Rh2CrAl [Fm-3m, #225] was studied in r²SCAN, where its small-sphere absorption in water over the 400–700 nm range equals 14 μm²/μm³ and its small-sphere absorption in water over the 700–1350 nm range equals 3.1 μm²/μm³.
Co2Ge [P4/nmm] was studied in r²SCAN, where its Ge local moment equals -0.06 μ_B.
harmunite (calcium ferrite) was studied in r2SCAN+U, where its bulk modulus divided by modulus of rigidity equals 1.86, its compressional wave velocity equals 8.00 km/s, its transverse elastic wave velocity vt equals 4.48 km/s, its average elastic wave velocity vm equals 4.99 km/s, its Debye temperature equals 674 K and its κL,min equals 1.9 W/m-K.
Within HSEsol, RbCu2VS4 [Ama2, #40] is found to have a cell length a of 7.361 Å, a b of 18.174 Å and a unit-cell edge length c of 5.364 Å. Experiment gives it a = 7.382, b = 18.187, c = 5.413 Å (293 K, diffraction, on the paper's own axes).
The point defect In(Zn) in beta-zinc diphosphate was studied in HSE, where its transition level (+/-) above Ev equals 4.70 eV and its transition level (+/-) below Ec equals 1.23 eV.
Within r2SCAN+rVV10, NaTlBr3 [C2/c, #15] is found to have an average volume per atom of 31.5 Å³/atom.
Ti4MnBi2 [I4/mcm, #140] was studied in r²SCAN, where its d ln M/d ln V equals 1.50 and its K equals 80.6 GPa.
PtGa2 on AlN(0001) was studied in r2SCAN with HSE06 band edges (remark: this method failed its lab check), where its n-type barrier height equals 2.74 eV and its p-type barrier height equals 2.86 eV.
Within r²SCAN, ordered Hg0.2Cd0.8O [C2/m, #12] is found to have a bulk modulus divided by modulus of rigidity of 3.76, a compressional wave velocity of 4.64 km/s, a transverse elastic wave velocity vt of 2.06 km/s, an average elastic wave velocity vm of 2.32 km/s, a Debye temperature of 292 K and a κL,min of 0.87 W/m-K.
Free carriers (electrons) in BiAlO3 [Pcca, #54] was studied in HSE06 + SOC, where its thermoelectric power at 300 K and a carrier density of 1e+18 cm⁻³ equals -382 μV K⁻¹, its thermoelectric power at 300 K and a carrier density of 1e+19 cm⁻³ equals -193 μV K⁻¹ and its thermoelectric power at 300 K and a carrier density of 1e+20 cm⁻³ equals -59 μV K⁻¹.
ThHSI [R3m, #160] was studied in r2SCAN+rVV10, where its average Bader volume per Th atom equals 20.2 Å^3, its average Bader volume per H atom equals 7.4 Å^3, its average Bader volume per S atom equals 31.5 Å^3 and its average Bader volume per I atom equals 41.0 Å^3.
Fe3PtAl4 [P4/mmm, #123] was studied in r²SCAN, where its formation energy per atom equals -0.43 eV per atom.
Ag vacancy (v(Ag)) diffusion in C4H12AgNSe5 [Cc, #9] (ion charge: 1, path: the easiest) was studied in HSE06 on a learned potential's paths, where its migration barrier Em equals 0.30 eV.
Within r²SCAN, Ba2Mn3Sb2O2 [I4/mmm] is found to have an absolute value of eQV_zz/h at the antimony nucleus of 27.6 MHz, a frequency of the uppermost Sb NQR line of 8.20 MHz, an EFG Vzz (O) of 4.80 ×10²¹ V/m², an O quadrupolar asymmetry parameter ηQ of 0.58, an absolute value of eQV_zz/h at the oxygen nucleus of 2.97 MHz and a frequency of the uppermost O NQR line of 0.842 MHz.
Within SevenNet-l3i5 (machine-learned potential), Cd2PbO4 [Pbam, #55] is found to have an average volume per atom of 14.1 Å³/atom.
Within GGA-PBEsol, BeCd2S2Se [I-4m2, #119] is found to have a formation energy per atom of -0.65 eV per atom.
C4H10Bi [P21/c, #14] was studied in r2SCAN+rVV10, where its average partial charge on carbon by Bader partitioning equals -0.15 e, its average partial charge on bismuth by Bader partitioning equals 0.58 e and its average partial charge on hydrogen by Bader partitioning equals 0.00 e.
Within r²SCAN, Fe3Ni4 [Immm, #71] is found to have a C44 of 131 GPa, a C55 of 42.5 GPa and a C66 of 107 GPa.
Within r²SCAN, the (010) facet of MgB7 (magnesium heptaboride) [Imma, #74] (terminated by 2 Mg over B, from the bulk band edges) is found to have a surface electron affinity of 2.56 eV.
Within r2SCAN+rVV10, BiSbAs2 [Pmc21] is found to have an average volume per atom of 27.8 Å³/atom.
Within r2SCAN+rVV10, ordered GeTe0.5Se0.5 [R3m, #160] is found to have a mean onsite force constant of the germanium atoms of 83 N/m, a mean onsite force constant of the tellurium atoms of 107 N/m and a mean onsite force constant of the selenium atoms of 72 N/m.
Within r²SCAN, NbSnBi [Fddd] is found to have a resistivity–mean free path product along the worst axis of 33.3 ×10⁻¹⁶ Ω m².
Within r2SCAN+rVV10, CsGdMgS3 [Cmcm, #63] is found to have an occupied S 3p band center relative to the valence band maximum of -1.38 eV.
SrSn [Cmcm, #63] was studied in r²SCAN, where its ε″ (interband, 3 eV) equals 16 and its ε″ (interband, 5 eV) equals 5.6.
Within r²SCAN, VFeCo4Ga2 [R-3m, #166] is found to have an ωp of 2.10 eV, a Fermi-surface rms average of vF of 2.62 ×10⁵ m/s, a ρλ of 39.6 ×10⁻¹⁶ Ω m², a ħω_p,min of 0.38 eV, a largest principal plasma frequency of 2.56 eV and a product of bulk resistivity and mean free path (ρ0λ) along the optimal axis of 27.2 ×10⁻¹⁶ Ω m².
Within r²SCAN, MnCoNiCd [F-43m, #216] (remark: without LO-TO splitting) is found to have a highest phonon wavenumber at q = 0 (without LO–TO splitting) of 235 cm-1.
La6MoO12 [R-3, #148] (600 K) was studied in r²SCAN, where its frequency ω at which the normalized cumulative κL of 100 nm grains reaches 50% equals 56 cm-1 and its frequency ω at which the normalized cumulative κL of 100 nm grains reaches 90% equals 158 cm-1.
Within r2SCAN+U, YFeO4 [I41/amd] is found to have an EFG Vzz (Y) of -3.07 ×10²¹ V/m², an Y quadrupolar asymmetry parameter ηQ of 0.00, an EFG Vzz (Fe) of -1.85 ×10²¹ V/m², a Fe quadrupolar asymmetry parameter ηQ of 0.00, an EFG Vzz (O) of 9.12 ×10²¹ V/m² and an O quadrupolar asymmetry parameter ηQ of 0.37.
CdInSbS [R3m] was studied in r2SCAN + SOC (remark: The undoped crystal's own electrons and holes change the coefficient by 10 μV/K or more up to 10¹⁹ per cm³ at 300 K, up to 10¹⁹ at 600 K and up to 10²⁰ at 900 K, and the second set's often at heavier doping and lower temperature too. Those values hang on the gap, and on giving electrons and holes the same relaxation time. r2SCAN usually makes a gap too narrow. HSE06 gives these bands a gap of 0.04 eV), where its 300 K thermoelectric power (TEP) without doping equals 41 μV K⁻¹, its 600 K thermoelectric power (TEP) without doping equals 15 μV K⁻¹ and its 900 K thermoelectric power (TEP) without doping equals -1 μV K⁻¹.
LaCu2Al5 [Immm, #71] was studied in r²SCAN, where its Al 3p orbital occupancy per atom equals 2.3 and its mean energy of the filled aluminum 3p states measured from the Fermi level equals -3.72 eV.
Nb2CS MAX phase [P63/mmc, #194] was studied in r²SCAN, where its EFG Vzz (Nb) equals 1.88 ×10²¹ V/m², its Nb quadrupolar asymmetry parameter ηQ equals 0.00, its absolute value of eQV_zz/h at the niobium nucleus equals 14.5 MHz, its frequency of the uppermost Nb NQR line equals 2.42 MHz, its EFG Vzz (C) equals 0.55 ×10²¹ V/m² and its C quadrupolar asymmetry parameter ηQ equals 0.00.
The 119Sn Mössbauer spectrum of Fe4SnSb12 [Im-3] was studied in r²SCAN, where its Sn isomer shift relative to CaSnO3 or SnO2 equals 3.37 mm/s and its nuclear quadrupole splitting of Sn equals 0.00 mm/s.